When ordered Na0.5Li2.5Sn2 [No. 160] is calculated with r2SCAN + SOC (remark: The undoped crystal's own electrons and holes change the coefficient by 10 μV/K or more up to 10²¹ per cm³ at 300 K, up to 10²¹ at 600 K and up to 10²¹ at 900 K, and the second set's often at heavier doping and lower temperature too. Those values, of which some even have their sign reversed, hang on the overlap, and on giving electrons and holes the same relaxation time. r2SCAN can close a real gap. HSE06 gives these bands no gap), the intrinsic Seebeck coefficient at room temperature with DOS scattering is -5 μV/K, the intrinsic Seebeck coefficient at 600 K with DOS scattering is -17 μV/K and the intrinsic Seebeck coefficient at 900 K with DOS scattering is -30 μV/K.
We ran hybrid DFT (HSE06) on CaPt2Au4 [No. 139] (+2.4% uniaxial strain along [110]) and found that its average DOS within approximately ±0.2 eV of the Fermi level is 0.313 states/eV per atom, its elastic strain energy is 4.811 meV/atom and its axial stress under uniaxial loading (tensile positive) is 3.300 GPa.
When Rh-site Pt in Sr5RhAg2 [No. 2] (1 in 4) is calculated with DFT (r2SCAN), the average DOS within approximately ±0.4 eV of the Fermi level is 0.592 states/eV per atom.
We ran hybrid DFT (HSE06) on C20H20O6 [P-1] and found that its theoretical electronic band gap is 4.60 eV.
We ran r2SCAN+rVV10 on face-centered cubic Ag(111) with an orthorhombic ScGe2(021) overlayer and found that its W_sep is 1.87 J/m², its shortest nearest-neighbour distance across the interface is 2.49 Å and its work function difference (ScGe2 minus Ag) is 0.0694 eV.
When RuPdCuGa [No. 47] is calculated with PET-OMAD-S (machine-learned potential), the lowest zone-center optical phonon frequency (negative if imaginary) is 77.92 cm-1.
We ran DFT (r2SCAN) on ScAuSb2 [No. 8] and found that its V_zz(Sc) is -0.76 ×10²¹ V/m², its Sc quadrupolar asymmetry parameter η_Q is 0.04, its abs(C_Q) for Sc is 4.05 MHz and its frequency of the uppermost Sc NQR line is 0.867 MHz.
When Ba3Ce2O5F2 [No. 139] is calculated with r2SCAN+U shifted to the HSE06 gap, the theoretical E_onset − E_g is 0.95 eV, the photon energy at which the direct absorption coefficient reaches 10 μm⁻¹ is 2.72 eV, the optical absorption coefficient for vertical transitions at a wavelength of 589 nm is 0.11 per μm and the ideal solar cell efficiency η (thickness L = 0.5 μm, direct absorption) is 9.5 %.
We ran DFT (r2SCAN) on La2Mg4FeCu [No. 38] and found that its elastic modulus c11 is 70.6 GPa, its elastic modulus c12 is 43.7 GPa, its elastic modulus c13 is 22.8 GPa, its elastic modulus c22 is 61.0 GPa, its elastic modulus c23 is 34.2 GPa and its elastic modulus c33 is 79.6 GPa.
We ran WC on Mg4ZnHgAs4 [No. 156] (-1.5% uniaxial strain along [0001]) (remark: doubtful: the gap is so narrow that the bands may be crossed or inverted) and found that its theoretical electronic band gap is 0.10 eV.
When Hf5Ru4Pd [P4/mmm] is calculated with DFT (r2SCAN), the CIE L* is 74, the a* value is 1, the b* is 4 and the C* is 4.
We ran PBE0 on orthorhombic PdS2 [No. 61] and found that its unit-cell edge length a is 5.435 Å, its lattice parameter b is 5.527 Å and its length of lattice vector c is 8.741 Å. In the lab, it shows a = 5.46, b = 5.541, c = 7.531 Å (powder, on the paper's own axes).
When Ag2InAsS4 [No. 1] is calculated with DFT (r2SCAN), the V_zz(In) is -11.4 ×10²¹ V/m², the In quadrupolar asymmetry parameter η_Q is 0.83, the abs(C_Q) for In is 213 MHz, the frequency of the uppermost In NQR line is 33.5 MHz, the V_zz(As) is -15.0 ×10²¹ V/m² and the As quadrupolar asymmetry parameter η_Q is 0.09.
When Zn2NI [No. 61] is calculated with r2SCAN+rVV10, the density is 5.80 g cm⁻³, the formation energy ΔE_cp relative to the most competing phases is 13 meV/atom and the cohesive energy is 2.75 eV atom⁻¹.
We ran r2SCAN+rVV10 on FeVTe4 [No. 31] and found that its average Bader volume per Fe atom is 12.1 Å^3, its average Bader volume per V atom is 11.2 Å^3 and its average Bader volume per Te atom is 31.6 Å^3.
We ran DFT (r2SCAN) on YAu4Al2 [No. 62] and found that its V_zz(Y) is 4.65 ×10²¹ V/m² and its Y quadrupolar asymmetry parameter η_Q is 0.56.
We ran DFT (r2SCAN) on Zr4Ni [No. 2] and found that its width of the energy range where the principal components of Re ε differ in sign is 0.00 eV and its mean ε2 over 800–2500 nm (interband only, no Drude term) is 57.
We ran r2SCAN, with independent particles on LiFeP [No. 129] (gap: HSE06, wavelength: 365, period: 100, width: 30, height: 150) and found that its film refractive index at 365 nm is 2.17 and its imaginary part of the film's refractive index at 365 nm is 1.66.
We ran PBEsol+DMFT at 600 K with a fixed double counting, paramagnetic on Fe2VGe [Fm-3m] (double counting: fixed, bands: pbesol, kelvin: 600) and found that its E_g (DMFT, paramagnetic) is 0.0 eV, its DMFT quasiparticle mass enhancement m*/m_b is 2.09, its Sommerfeld coefficient γ per formula unit from DMFT is 30.5 mJ/(mol K²), its max. long-lived local moment m_z (DMFT, PM phase) is 0.69 μ_B and its highest DMFT-calculated instantaneous local moment along the quantization axis is 1.80 μ_B.
We ran r2SCAN + SOC on YFe4Si6 [No. 121] and found that its m_orb(Fe) for M ∥ [110] is 0.020 μ_B and its m_orb(Fe) for M ∥ [1 −1 0] is 0.021 μ_B.
When Ca6HfO8 [No. 225] is calculated with HISS, the atomic volume is 14.4 Å^3/atom.
We ran r2SCAN+rVV10 on VTe2 [No. 160] and found that its V_zz(V) is -5.07 ×10²¹ V/m², its V quadrupolar asymmetry parameter η_Q is 0.00, its abs(C_Q) for V is 6.37 MHz and its frequency of the uppermost V NQR line is 1.36 MHz.
We ran DFT (r2SCAN) on BaCuZnGe2 [No. 119] and found that its elastic modulus c11 is 120 GPa, its elastic modulus c12 is 35.9 GPa, its elastic modulus c13 is 46.7 GPa, its elastic modulus c33 is 97.0 GPa, its elastic modulus c44 is 53.6 GPa and its elastic modulus c66 is 38.0 GPa.
When K3CeY2S6 [No. 12] is calculated with r2SCAN+rVV10, the theoretical electronic band gap is 0.76 eV.